First-principles data

formula, symmetry, case, experiment, functional, remark, result
Ca6YSe8, "Fm-3m, No. 225", -, -, r2SCAN+rVV10, -, elastic constant (C11) 101 GPa; elastic constant (C12) 18.8 GPa; elastic constant (C44) 16.2 GPa
In8As, "I4/mmm, No. 139", -, -, DFT-r2SCAN, -, states at the Fermi level 0.45 per eV per atom
Ni3CuBe2Zn, "I4mm, No. 107", -, -, DFT-r2SCAN, -, shear modulus 90 GPa; Young's modulus 232 GPa
GaGeMoO6, "P4_2nm, No. 102", at a temperature of 300 K, -, r2SCAN+U, -, cubic forces at classical thermal displacements percent of harmonic 12; four phonon percent of heat carrying phonons scattering 3; tunnelling percent of conductivity 4
La2Ni3Ge, "P-6m2, No. 187", "(11-20) surface plane, slab thickness = 6.1 Å", -, r2SCAN+rVV10, -, surface energy 1.60 J/m²
VRu2P, Cmcm, -, -, r2SCAN + SOC, -, "orbital moments (spins along c, V) -0.006 μB"
CsBCl3, "Pnnm, No. 58", -, -, DFT-r2SCAN, -, r2SCAN gap without the coupling 5.38 eV
NaCu3O2, "Ibam, No. 72", -, -, r2SCAN+U, -, computed band gap 1.38 eV
Sr2Al2O5, "Ima2, No. 46", "La substituting for Sr, growth conditions giving the lowest defect formation energy", -, r2SCAN with HSE06 band edges, -, formation energy with Fermi level in mid gap -1.05 eV
carborundum (SiC), "P4_2/mnm, No. 136", -0.8% equibiaxial strain in (001), "unstrained SiC (cubic, F-43m): smallest direct gap = 6.0 eV (300 K)", WC, -, computed smallest direct gap 2.537 eV
Zn2SnSiN4, I-4, at 600 K, -, DFT-r2SCAN, -, lattice thermal conductivity 18 W/(m K); isotopically pure lattice thermal conductivity 19 W/(m K); lattice thermal conductivity in 100 nm grains 8.2 W/(m K); lattice thermal diffusivity 5.7 mm²/s; isochoric heat capacity 3.16 MJ/(m³ K); heat capacity weighted anharmonic linewidth percent of frequency 1.7
(NH4)2MoS4, "Pnma, No. 62", -, -, r2SCAN+rVV10, -, mean Bader basin volume (N) 15.2 Å³; mean Bader basin volume (H) 2.9 Å³; mean Bader basin volume (Mo) 14.5 Å³; mean Bader basin volume (S) 32.9 Å³
MgRh4B4, P42/nmc, -, -, DFT-r2SCAN, -, permittivity at 633 nm (ε1) 6.8; permittivity at 633 nm (ε2) 22
ordered Hg0.5Zn0.5Te, "I-42d, No. 122", -, -, r2SCAN + SOC, "The undoped crystal's own electrons and holes change the coefficient by 10 μV/K or more up to 10¹⁸ per cm³ at 600 K and up to 10¹⁹ at 900 K, and the second set's often at heavier doping and lower temperature too. Those values, of which some even have their sign reversed, hang on the gap, and on giving electrons and holes the same relaxation time. r2SCAN usually makes a gap too narrow. HSE06 gives these bands a gap of 0.79 eV", undoped Seebeck coefficient (300 K) -493 μV/K; undoped Seebeck coefficient (600 K) -239 μV/K; undoped Seebeck coefficient (900 K) -158 μV/K
VRhGe, P4/nmm, -, -, DFT-r2SCAN, -, permittivity at 633 nm (ε1) 2.8; permittivity at 633 nm (ε2) 35
La2CuS4, "P2_1/c, No. 14", "(001) surface plane, outermost layer S, subsurface La", -, DFT-r2SCAN, -, surface energy 0.77 J/m²
TiIn3C3, "P6_3/mmc, No. 194", -, -, PET-OMat-S (machine-learned potential), -, shear modulus (Hill average) 29.39 GPa; Young's modulus (Hill average) 80.03 GPa; elastic constant C11 189.1 GPa; elastic constant C12 123.4 GPa; elastic constant C13 57.08 GPa; elastic constant C33 99.03 GPa
Al9CrO12(BO3)2, "P1, No. 1", -, -, r2SCAN+U and HSE06, signs depend on the cell's orientation, piezoelectric stress coefficient (e31) 0.05 C/m²; piezoelectric stress coefficient (e32) 0.01 C/m²; piezoelectric stress coefficient (e33) -0.03 C/m²; piezoelectric stress coefficient (e34) 0.11 C/m²; piezoelectric stress coefficient (e35) 0.03 C/m²; piezoelectric stress coefficient (e36) 0.00 C/m²
Cs2Cd2SnTe4, "C2/m, No. 12", "ε_[100] = -3%, uniaxial", -, DFT-PBEsol, -, static dielectric constant 21.4
SrCuPF, "P4/nmm, No. 129", -, -, r2SCAN+rVV10, -, formation energy -2.00 eV per atom
HfZrAg, I4mm, -, -, DFT-PBEsol, -, volume 20.3 Å³ per atom
Nb2Pt3, "Immm, No. 71", -, -, DFT-r2SCAN, -, unscreened plasma energy of free electrons 6.02 eV; least unscreened plasma energy over polarisations 4.01 eV; lowest plasmon 13.20 eV; sunlight absorbed by an opaque piece 39 %; daylight through a 10 nm film 21 %; width of hyperbolic range 0.00 eV
Cs2Mn3ScF12, "R-3m, No. 166", -, -, r2SCAN + SOC, -, magnetic anisotropy constant 0.23 MJ/m³; magnetic anisotropy energy 0.15 meV per magnetic atom; magnetic hardness parameter 1.02; bound on the energy product 56 kJ/m³; spin magnetisation 0.53 T
CuMgF4, "I4/mcm, No. 140", -, -, DFT-r2SCAN, has imaginary modes, most imaginary phonon frequency -31 cm-1; highest phonon frequency 583 cm-1; highest longitudinal phonon frequency at gamma 566 cm-1
C10H8ClNO, "P-1, No. 2", -, "volume = 9.86 Å³/atom (100 K, diffraction)", r2SCAN+rVV10, -, volume 9.5 Å³ per atom
CeCo4B4-type YRh4B4, -, -, -, DFT-r2SCAN, -, states at the Fermi level 0.47 per eV per atom
MnCr2TeO8, "Cmmm, No. 65", -, -, r2SCAN+U and HSE06, -, electronic permittivity 5.61; ionic permittivity 7.22; refractive index 2.37; birefringence 0.297; reflectance below the gap 0.165; electronic polarisability 17.6 Å³ per formula unit
EuAcS2, P4/mmm, -, -, r2SCAN+rVV10, -, "electrons per atom (filled shells, S 3p) 4.5; band centre from the Fermi level (filled shells, S 3p) -4.62 eV"
Ru5PdAl6, "Immm, No. 71", -, -, DFT-r2SCAN, -, plasma energy 5.1 eV; root mean square Fermi speed 0.45 ×10⁶ m/s; states of both spins at Fermi level 0.64 per eV per atom; electron phonon coupling lambda 0.28; transport electron phonon coupling 0.30; phonon energy below which half of the transport coupling lies 21 meV
ordered ZrAs0.25P0.75, "R-3m, No. 166", -, -, DFT-r2SCAN, -, permittivity at 633 nm (ε1) -0.94; permittivity at 633 nm (ε2) 10
CuSn(SO4)2, "P-1, No. 2", -, -, r2SCAN+U, -, energy above hull 81 meV/atom; density 4.37 g/cm³; formation energy with spin-orbit coupling -1.388 eV/atom
Cu2CdSiSe2Te2, "C2, No. 5", -, -, SevenNet-0 (machine-learned potential), -, formation energy -0.29 eV per atom